Simulation summary

In3GaO6 (R-3, #148) (for T = 600 K) was studied in r²SCAN, where its κL along a equals 5.9 W/(m K), its κL along b equals 5.9 W/(m K) and its κL along c equals 4.9 W/(m K).

Within HSE06, Na9O2Br3 (P-3m1, #164) is found to have a calculated VBM–CBM gap of 0.98 eV.

CuMgVO4(112) (Cmcm, #63) (outermost layer 2 O, subsurface O) was studied in r²SCAN, where its surface energy σ equals 0.86 J/m2.

Within PET-OMAD-S (machine-learned potential), BaSrPb4 (P2/m, #10) (1/1 superlattice) (remark: doubtful: it relaxed to a cell whose proportions differ from the given one's by over 8%) is found to have a cell volume per atom of 35.2 Å3/atom.

Ba8InGa2 (Imm2, #44) was studied in r²SCAN, where its plasma frequency equals 1.21 eV, its vF,rms equals 1.97 ×10⁵ m/s, its ρλ equals 71.1 ×10⁻¹⁶ Ω m², its ħω_p,min equals 1.07 eV, its ωp,max equals 1.35 eV and its product of resistivity and electron mean free path along the most favourable axis equals 60.9 ×10⁻¹⁶ Ω m².

Within r²SCAN, HfTi3N2 (C2/m, #12) is found to have a plasma frequency of 2.44 eV, a vF,rms of 2.16 ×10⁵ m/s, a ρλ of 19.4 ×10⁻¹⁶ Ω m², a ħω_p,min of 1.69 eV, an ωp,max of 3.17 eV and a product of resistivity and electron mean free path along the most favourable axis of 12.1 ×10⁻¹⁶ Ω m².

FeSi-type PtAl was studied in r²SCAN, where its ρ(300 K) equals 23.0 μΩ cm. Experiment gives it a resistivity of 51 μΩ cm (cubic chiral B20 (FeSi type), single crystal, 300 K, electrical transport).

Within r²SCAN, indium phosphite (P63/m, #176) is found to have an rms displacement of O along c at 298 K of 0.128 Å and a root-mean-square displacement of oxygen perpendicular to the c axis at 298 K of 0.145 Å.

Within r²SCAN, Ti8CoCu3 (P4/mmm, #123) is found to have an electric field gradient (EFG) Vzz at cobalt nuclei of -0.38 ×10²¹ V/m², a cobalt electric field gradient (EFG) asymmetry parameter of 0.00, a Co NQCC (absolute value) of 3.90 MHz and a max. NQR freq. (Co) of 0.835 MHz.

LiMgSc5V2N8 (P3m1) was studied in r²SCAN, where its net spin moment equals 0.12 μB per atom.

RbK3Na2As2 (P3m1, #156) was studied in r²SCAN, where its minimum optical phonon frequency ω_min at the Γ point (imaginary modes negative) equals 49.06 cm-1.

Within r²SCAN with HSE06 band edges, a zirconium atom occupying a lanthanum lattice site in La3ZnAlS7 (P63, #173) (remark: further charges may be stable) is found to have a (+/0) CTL above the VBM of 2.30 eV and a (+/0) CTL below the CBM of 1.02 eV.

Within r²SCAN, MgTi2O2(PO4)2 (P21/c, #14) (for T = 300 K) is found to have a force from third-order IFCs as % of that from second-order IFCs at classical thermal displacements of 13, a 4ph percentage of the scattering rate of heat-carrying modes of 9 and a Wigner coherence term as a percentage of total κL of 11.

AuAlS2 (R-3m, #166) was studied in r²SCAN, where its minimum optical phonon frequency ω_min at the Γ point (imaginary modes negative) equals 91.91 cm-1, its mean clamped-ion dielectric constant equals 7.030, its polarization-averaged long-wavelength refractive index equals 2.651 and its refractive index difference ne − no equals 0.365.

Rh4AlSi3 (R3) was studied in r²SCAN, where its bulk modulus B equals 217 GPa.

Al2InP3 (P6322, #182) ((10-10) plane strained biaxially by -3.6%, remaining dimensions unchanged) was studied in GFN1-xTB (tight binding), where its minimum optical phonon frequency ω_min at the Γ point (imaginary modes negative) equals 85.09 cm-1.